First-principles data

We ran GGA-PBEsol on cesium lithium manganese telluride (CsLiMnTe2) (space group I-4m2) (under biaxial strain of -1.6% in the (001) plane) (remark: not the ground state; without LO-TO splitting) and found that its highest phonon wavenumber at q = 0 (without LO–TO splitting) is 334 cm-1. When Y2In2GaN5 (space group R-3m) (-1.5% biaxial strain in the (10-10) plane) is calculated with r²SCAN (remark: without LO-TO splitting), the highest phonon wavenumber at q = 0 (without LO–TO splitting) is 612 cm-1. We ran MACE-MPA-0 (machine-learned potential) on ZnIn2GeO6 (space group P-6m2) (remark: without LO-TO splitting) and found that its highest phonon wavenumber at q = 0 (without LO–TO splitting) is 727 cm-1. When ordered AlP0.75As0.25 (space group Amm2) is calculated with optPBE-vdW (remark: without LO-TO splitting), the highest phonon wavenumber at q = 0 (without LO–TO splitting) is 417 cm-1. When SrCaGe2Se4 (space group P2/m) (+2.4% biaxial strain in the (001) plane) is calculated with GGA-PBEsol (remark: without LO-TO splitting), the highest phonon wavenumber at q = 0 (without LO–TO splitting) is 198 cm-1. We ran GGA-PBEsol on potassium gadolinium telluride (KGdTe2) (space group R-3m) ([0001] axis strained uniaxially by -0.8%) (remark: without LO-TO splitting) and found that its highest phonon wavenumber at q = 0 (without LO–TO splitting) is 145 cm-1. When gallium aluminum nitride (GaAl2N3) (space group P63mc) (at 16 gigapascals) is calculated with r²SCAN (remark: without LO-TO splitting), the highest phonon wavenumber at q = 0 (without LO–TO splitting) is 930 cm-1. We ran r²SCAN on Mg3B7O13F (space group R3c) (remark: without LO-TO splitting) and found that its highest phonon wavenumber at q = 0 (without LO–TO splitting) is 1408 cm-1. We ran HISS on niobium nickel silicide (NbNi2Si2) (space group I4/mmm) (remark: without LO-TO splitting) and found that its highest phonon wavenumber at q = 0 (without LO–TO splitting) is 564 cm-1. We ran r²SCAN on BaTiO3 (barium metatitanate) (space group R-3) (remark: without LO-TO splitting) and found that its highest phonon wavenumber at q = 0 (without LO–TO splitting) is 692 cm-1. Experimentally, BaTiO3 (P4mm) has a highest zone-centre phonon of 519 cm⁻¹ (polycrystal, Raman). We ran PBEsol+D3(BJ) on K2HgTe2 (space group I4/mmm) (remark: without LO-TO splitting) and found that its highest phonon wavenumber at q = 0 (without LO–TO splitting) is 215 cm-1. When CsNa2AgO2 (space group I4/mmm) is calculated with LDA (remark: without LO-TO splitting), the highest phonon wavenumber at q = 0 (without LO–TO splitting) is 528 cm-1. We ran r²SCAN on 2-manganese tetraphosphide (remark: without LO-TO splitting) and found that its highest phonon wavenumber at q = 0 (without LO–TO splitting) is 537 cm-1. We ran rVV10 on phenanthrene (C14H10) (at 1 gigapascals) (remark: without LO-TO splitting) and found that its highest phonon wavenumber at q = 0 (without LO–TO splitting) is 3142 cm-1. As measured, C14H10 (P21) at ambient pressure has a highest zone-centre phonon of 3088 cm⁻¹ (295 K, Raman scattering).